Simulation summary

Task: estimate the DFT-r2SCAN result for ZnIrB (space group P21/m).
Answer: average atomic basin volume of iridium from Bader analysis 16.9 Å^3, average atomic basin volume of zinc from Bader analysis 11.7 Å^3 and average atomic basin volume of boron from Bader analysis 7.0 Å^3

Task: estimate the PET-MAD-S 1.6+D3(BJ) (machine-learned potential) result for LaHBrI (space group R3m).
Answer: lowest Γ-point phonon frequency excluding acoustic modes (imaginary reported as negative) 76.05 cm-1

Task: estimate the DFT-r2SCAN result for luberoite (Pt5Se4) (at 600 K) (remark: metallic, and in good metals electrons carry most of the heat; by PBEsol, their part is 33 W/(m K) at 300 K; the lattice part leaves out scattering by electrons, so may be too high).
Answer: a-axis phonon thermal conductivity κph 4.8 W/m-K, lattice thermal conductivity along the b axis 6.1 W/m-K and phonon thermal conductivity parallel to c 2.2 W/m-K

Task: estimate the DFT-r2SCAN result for Na2Mn2VSe4 (space group C2/m).
Answer: convex hull distance ΔE_hull 33 meV per atom, atomization energy per atom 3.69 eV atom⁻¹ and ρ 4.42 g/cm^3

Task: estimate the r2SCAN+rVV10 result for SnGe2As3 (space group C2/m) (at 600 K).
Answer: median speed of the phonons responsible for heat conduction along the easiest heat-flow direction 1.7 km s⁻¹ and median lifetime of heat-carrying phonons along the direction of highest thermal conductivity 16 ps

Q: What does HISS give for AlAgSSe (space group I212121)?
A: The theoretical max. energy gap near EF is 3.255 eV and the theoretical ε(lowest unoccupied) − ε(highest occupied) is 3.255 eV.

Q: What does DFT-PBEsol give for Pt3W (space group Pmmm)?
A: The lowest Γ-point phonon frequency excluding acoustic modes (imaginary reported as negative) is 86.27 cm-1, the λe-ph is 0.325 and the electron mean free path at 300 K is 9.609 nm.

Q: What does r2SCAN with spin–orbit coupling give for p-type transport in ErAl3(BO3)4 (erbium aluminium borate) (space group R32) (remark: The holes are so heavy that they may hop rather than move in bands, which the calculation assumes)?
A: The Seebeck coefficient at 600 K and a carrier concentration of 1e+18 cm⁻³ is 906 μV/K, the Seebeck coefficient at 600 K and a carrier concentration of 1e+19 cm⁻³ is 709 μV/K, the Seebeck coefficient at 600 K and a carrier concentration of 1e+20 cm⁻³ is 511 μV/K and the Seebeck coefficient at 600 K and a carrier concentration of 1e+21 cm⁻³ is 317 μV/K.

Task: estimate the DFT-HSE06 result for Ga6ScY2 (space group P-31m).
Answer: electronic density of states near the Fermi level (within about 0.4 eV) 0.368 states/eV per atom

Q: What does DFT-HSE06 give for Ag5Te2Se (space group C2/c)?
A: The theoretical energy band gap is 0.00 eV.

Q: What does DFT-r2SCAN give for Ti6Zn5Ga (space group Cmmm)?
A: The principal component of the electric field gradient at the gallium site is 0.23 ×10²¹ V/m², the quadrupole asymmetry parameter for gallium is 0.40, the magnitude of the Ga quadrupole coupling constant is 0.957 MHz and the frequency of the uppermost Ga NQR line is 0.491 MHz.

Task: estimate the DFT-r2SCAN result for Au5Ta (space group C2/m).
Answer: width of the photon-energy range with hyperbolic dispersion 0.00 eV and average interband ε₂ between 800 and 2500 nm 44

Q: What does DFT-PBEsol give for TiNbTaSi6 (space group P2)?
A: The lowest Γ-point phonon frequency excluding acoustic modes (imaginary reported as negative) is 115.7 cm-1, the λe-ph is 0.175 and the electron mean free path at 300 K is 19.07 nm.

Q: What does DFT-r2SCAN give for Sc2S3 (discandium trisulfide) (space group P-1)?
A: The effective mass of holes at 15° to the ac-plane normal is 0.55 m₀, the m* of holes at 13° from the a-axis is 0.56 m₀ and the effective mass of holes along c* is 3.1 m₀.

Q: What does r2SCAN+rVV10 give for Pt (111) on top of rock salt-structured TaN (001)?
A: The separation between the metal and substrate slabs is 2.16 Å.

Q: What does DFT-r2SCAN give for a swedenborgite Be4NaSbO7(0001) slab (terminated by Be over NaO3)?
A: The vacuum work function is 6.18 eV.

Q: What does DFT-r2SCAN give for Li3Na5Br8 (space group R-3m)?
A: The formation energy is -1.77 eV atom⁻¹.

Task: estimate the GFN1-xTB (tight binding) result for Al4PAs2Sb (space group I-4).
Answer: C44 36.30 GPa, isotropic Poisson ratio (VRH) 0.326, HV (empirical estimate) 4.167 GPa, longitudinal sound velocity vl (polycrystalline) 5.292 km s⁻¹, transverse acoustic velocity vT in polycrystalline form 2.689 km s⁻¹ and θD^el 318.6 K

Task: estimate the DFT-HSE06 result for ZnLiCsS2 (space group I-4m2).
Answer: theoretical energy band gap 3.77 eV

Task: estimate the r2SCAN with spin–orbit coupling result for GaCoMg (space group Imma).
Answer: orbital magnetic moment of cobalt with spins along the b axis 0.071 μB and orbital magnetic moment of cobalt with spins along c 0.065 μB

Q: What does r2SCAN with HSE06 band edges give for a F self-interstitial in In2CaF8 (space group C2/m) (in the growth that favours it most)?
A: The formation energy in the +1 charge state with the Fermi level at the valence band maximum is 0.36 eV, the formation energy in the 0 charge state with the Fermi level at the valence band maximum is 1.62 eV and the formation energy in the -1 charge state with the Fermi level at the valence band maximum is 4.39 eV.

In the lab, AuCsI3 (I4/mmm) shows a band gap of 1.06 eV (powder, optical absorption edge).
Q: What does DFT-HSE06 give for mixed-valence perovskite AuCsI3?
A: The theoretical lowest direct bandgap is 1.43 eV.

Task: estimate the r2SCAN+rVV10 result for a BAs (100)/BeS (100) stack, fit 3.
Answer: ideal work of separation 1.33 J m-2, shortest interfacial contact distance 1.93 Å and interface dipole Δ 1.58 eV

Q: What does r2SCAN with spin–orbit coupling give for C4H6N2O4S (space group P-1)?
A: The r2SCAN-calculated gap including spin-orbit effects is 2.64 eV.